Measured properties

| composition | conventional cell volume [Å³], measured |
|---|---|
| LuB2Os3 (P6/mmm, Z = 1, diffraction) | 79 |
| HoTc2 (MgZn2 type (C14), P63/mmc, Z = 4) | 219 |